Simulation summary

Crystal, Symmetry, measured, Method, Remark, Result
hexagonal InAg2Sb, P-6m2, -, PET-MAD-S 1.6 (machine-learned potential), -, lowest optical phonon at the zone centre (negative if imaginary) 60.57 cm⁻¹
monoclinic KIrTlH7, Cm, -, DFT-HSE06, -, calculated least direct gap 3.62 eV
hexagonal IrCu, P-6m2, -, DFT-r2SCAN, -, lowest optical phonon at the zone centre (negative if imaginary) 102.8 cm⁻¹; resistivity from phonons at 300 K (in the basal plane) 19.27 μΩ cm; resistivity from phonons at 300 K (along c) 37.76 μΩ cm; electron-phonon coupling constant λ 0.552; electrons' mean free path at 300 K 3.316 nm
CaF2-type CoSi2, -, -, DFT-r2SCAN, -, density of states within about 0.2 eV of the Fermi level 0.321 states/eV per atom; mean Fermi velocity 7.895 10⁵ m/s
rhombohedral HgUO4, R-3m, -, r2SCAN+rVV10, -, density 10.77 g/cm³; energy above competing phases 12 meV/atom; cohesive energy 5.32 eV/atom
Pt, Fm-3m, volume = 15.09 Å³/atom (diffraction), DFT (LDA), -, volume 14.7 Å³/atom
TlSCN, Pbcm, -, DFT-r2SCAN, -, volume 21.7 Å³/atom
NaTaO3, R3m, -, DFT-r2SCAN, without LO-TO splitting, top optical phonon 603 cm-1
Rb2AgSbI6, P4/mmm, -, DFT-PBEsol, -, density 4.627 g/cm³; mean distance to the nearest neighbour 3.118 Å; lattice constant a 5.883 Å; lattice constant c 12.05 Å; mean distance from Rb to its 12 nearest neighbours 4.227 Å
rhombohedral Ac2BiTe, R-3m, -, DFT-r2SCAN, -, density 8.32 g/cm³; energy above competing phases -3 meV/atom; cohesive energy 4.46 eV/atom; states at Fermi level 0.42 per eV per atom
trigonal Na2Fe3O5, P-3m1, -, PBE+U, -, density 4.32 g/cm³; states at Fermi level 0.18 per eV per atom
PbGeMo2S6, Pc, -, DFT-HSE06, -, calculated least direct gap 1.32 eV